DFT results

| crystal | space group | case | experiment | functional | remark | result |
|---|---|---|---|---|---|---|
| CdMoO6Te | P-421m | Te_{Mo} center, Δμ at the growth limit of lowest defect ΔHf | - | r2SCAN+rVV10 with HSE06 band edges | - | defect formation energy E^f for a mid-gap Fermi level 1.21 eV |
| C11H14Cl2F4N2OOs | P-1 | - | - | r2SCAN+rVV10 | - | Vzz(O) -14.1 ×10²¹ V/m²; quadrupole asymmetry parameter for oxygen 0.82; abs(CQ) for O 8.70 MHz; O NQR frequency ν_NQR (highest line) 2.37 MHz |
| As4H3KO12 | P1 | - | - | r²SCAN | - | energy above the convex hull 0.0 meV per atom; cohesive energy (E_coh) 3.99 eV per atom; density 3.67 g/cc |
| Al2NP | P-4m2 | - | - | HSE06 | - | lowest q = 0 optical phonon frequency ν_opt (minus sign if imaginary) 122.8 1/cm |
| Bi2In2Te5 | P-3m1 | - | - | r2SCAN+rVV10 | - | distance between the nearest indium and tellurium atoms 2.88 Å; distance between the nearest bismuth and tellurium atoms 3.11 Å |
| SrTiSb | I4/mmm | - | - | r²SCAN | doubtful: a missing or small moment may come from starting with too little spin, or none | lowest q = 0 optical phonon frequency ν_opt (minus sign if imaginary) 79.87 1/cm |
| Co2MnAl | P4/mmm | - | - | HSE06 | doubtful | K0 106 GPa |
| full-Heusler Pd2SbY | - | Pd 3d core level, reference: palladium, in space group 225 | - | r²SCAN | - | BE relative to EF 336.40 eV; XPS binding energy shift 1.32 eV; core-level shift in the initial-state approximation 0.46 eV; core-hole screening contribution to the binding energy shift 0.86 eV |
| Cl5CsGe2 | Pmn21 | (110) slab | - | r2SCAN+rVV10 | - | surface energy σ 0.17 J/m^2 |
| O6ScY3 | R-3 | V_{Sc} center, Wyck. 3b, frac. coords. 0 0 0.5 | - | r2SCAN with HSE06 band edges | - | number of unpaired electrons in the -2 charge state 1; number of unpaired electrons in the -3 charge state 0.00 |
| CuGd3S7Si | P63 | temperature: 300 K | - | r²SCAN | - | lattice heat conductivity 2.3 W/m·K; isotopically pure lattice thermal conductivity 2.3 W/m·K; κL at 100 nm grain size 1.5 W/m·K; thermal diffusivity due to phonons 1.3 mm²/s; CV/V 1.80 MJ/(m³ K); heat-capacity-weighted anharmonic phonon linewidth as a percentage of frequency 1.7 |
| C11H15BF2 | P-1 | (011) slab | - | r2SCAN+rVV10 | - | surface energy σ 0.11 J/m^2 |
| cubic Sc2O3 | Ia-3 | - | volume 11.89 Å³/atom (296 K, diffraction) | r2SCANh | - | average volume per atom 11.8 Å³/atom |
| AlMnPtRh | I-4m2 | - | - | r²SCAN | - | d(log moment)/d(log volume) 0.41; incompressibility K 197 GPa |
| As2Mo2P | Imm2 | Imm2-ordered, unlike-pair fraction 10% | - | LDA | doubtful: it includes the strain energy of another functional's geometry | formation energy per atom -0.31 eV per atom |
| RbBa2ReO6 | P21/c | - | - | r²SCAN | - | energy above the convex hull 7 meV per atom; cohesive energy (E_coh) 5.37 eV per atom; density 6.21 g/cc; energy of formation including the spin-orbit interaction -2.427 eV per atom |